Computed values

B2 RuAl [Pm-3m] (+2.4% biaxial strain in the (001) plane, other dimensions held) was studied in PBEsol, where its lowest zone-centre optic mode frequency (negative when imaginary) equals 288.9 cm^-1, its basal-plane ρ_e-ph at room temperature equals 8.091 uOhm cm, its phonon-limited resistivity along the c axis at room temperature equals 7.936 uOhm cm, its electron-phonon coupling strength λ equals 0.399 and its conduction-electron mean free path at room temperature equals 7.619 nm. As measured, unstrained RuAl (Pm-3m) has a resistivity of 14.3 μΩ cm (polycrystal, 300 K, van der Pauw). MgZn₂Se₃ [I4̄m2] was studied in PET-OMat-S (machine-learned potential), where its lowest zone-centre optic mode frequency (negative when imaginary) equals 62.91 cm^-1, its average lattice thermal conductivity at room temperature equals 11.65 W m-1 K-1, its κ_L (⊥ c, 300 K) equals 12.88 W m-1 K-1 and its isotropic average of the lattice thermal conductivity tensor at room temperature in the absence of isotopic disorder equals 12.17 W m-1 K-1. Experimentally, MgZn2Se3 (alloy, P63mc) has a thermal conductivity of 2.287 W/(m K) (295 K, photopyroelectric calorimetry). zinc-blende CdTe [F-43m] (+2% biaxial strain in the (001) plane) was studied in PET-OMAD-S (machine-learned potential), where its lowest zone-centre optic mode frequency (negative when imaginary) equals 138.4 cm^-1, its average lattice thermal conductivity at room temperature equals 6.434 W m-1 K-1, its κ_L (⊥ c, 300 K) equals 6.517 W m-1 K-1, its κ_ph ∥ c at room temperature equals 6.269 W m-1 K-1 and its isotropic average of the lattice thermal conductivity tensor at room temperature in the absence of isotopic disorder equals 6.572 W m-1 K-1. Experimentally, unstrained CdTe (F-43m) has a thermal conductivity of 7.5 W/(m K) (300 K). Within PBEsol, rhombohedral yttrium oxyfluoride (10 GPa) is found to have a lowest zone-centre optic mode frequency (negative when imaginary) of 144.0 cm^-1.